Simulation summary

Crystal & Space group & System & Functional & Calculated smallest direct gap [eV] & expt. \\
\hline
PbBr$_2$ & Fm$\bar{3}$m & - & GW (G0W0 from PBEsol) & 3.843 & PbBr2 (Pnma): optical gap = 3.93 eV (8 K, two-photon excitation spectroscopy) \\
Ga4AlAs5 & Imm2 & -0.75% uniaxial strain along [100] & DFT (r2SCAN) & 1.143 & Al0.2Ga0.8As (alloy, F-43m): band gap = 1.76 eV (film, low temperature, -400 mV bias, photocurrent onset) \\
cubic Li$_3$Sb & - & -0.8% axial strain in the [110] direction & PW91 & 2.502 & Li3Sb (Fm-3m): smallest direct gap = 3.1 eV (film, optical) \\
ordered GaSe$_{0.5}$S$_{0.5}$ & Pmn2$_1$ & at a pressure of 2 GPa & AM05 & 1.793 & - \\
La$_2$ZnSiO$_6$ & P4/mmm & - & r2SCAN+rVV10 & 1.947 & - \\
antifluorite Li2S & Fm-3m & -2.4% biaxial strain in the (111) plane & HSE06@PBE & 5.518 & - \\
CuPt-ordered Ga$_{0.5}$Al$_{0.5}$As & - & biaxially strained by +2.4% in the (0001) plane & HSE06@PBE & 0.848 & - \\
cristobalite-type BPO4 & I-4 & +1.5% biaxial strain in the (001) plane, other dimensions held & HSE06@PBE & 9.576 & - \\
rock-salt NaCl & Fm-3m & - & GW (G0W0 from PBE) & 8.133 & band gap = 8.5 eV (rock-salt, approximate) \\
BaMg2Sb2 & P-3m1 & - & PBE0@PBE & 2.819 & - \\
rock-salt SrS & Fm-3m & +4.5% biaxial strain in the (111) plane, other dimensions held & GW (G0W0 from PBE) & 4.594 & unstrained SrS (NaCl structure, Fm-3m): smallest direct gap = 4.83 eV (2 K, at X) \\
zinc-blende SiC & - & at a pressure of 9 GPa & HSE06@PBE & 5.819 & SiC (cubic, F-43m) at ambient pressure: smallest direct gap = 6.0 eV (300 K) \\